{"compound": "BaSr2Cu6Al3", "space_group": "C2/m", "method": "MACE-MPA-0 (machine-learned potential)", "shear modulus (Hill average) [GPa]": 25.97, "Young's modulus (Hill average) [GPa]": 65.61, "highest zone-centre vibration of the computed cell [cm⁻¹]": 301.6, "energy of mixing from BaCu2Al and SrCu2Al in the R-3m structure [meV/atom]": 3.184, "Poisson's ratio (Hill average)": 0.263, "longitudinal speed of sound in a polycrystal [km/s]": 4.109}
{"compound": "Sr2Ag2In3", "space_group": "C2/m", "method": "r2SCAN meta-GGA", "remark": "metallic, and in good metals electrons carry most of the heat", "bulk over shear modulus": 2.31, "longitudinal sound speed [km/s]": 3.26, "transverse sound speed [km/s]": 1.71, "mean sound speed [km/s]": 1.91, "Debye temperature [K]": 190, "minimum lattice thermal conductivity [W/(m K)]": 0.41}
{"compound": "scheelite-type LiBiF4", "system": "holes", "method": "r²SCAN with spin–orbit coupling", "Seebeck coefficient at 300 K (doping 1e+18 per cm³) [μV/K]": 687, "Seebeck coefficient at 300 K (doping 1e+19 per cm³) [μV/K]": 489, "Seebeck coefficient at 300 K (doping 1e+20 per cm³) [μV/K]": 292, "Seebeck coefficient at 300 K (doping 1e+21 per cm³) [μV/K]": 109}
{"compound": "hexagonal cadmium(II) telluride", "space_group": "P63/mmc", "method": "r2SCAN meta-GGA", "volume [Å³ per atom]": 28.5, "lab value": "CdTe (F-43m): volume 34.01 Å³/atom (diffraction)"}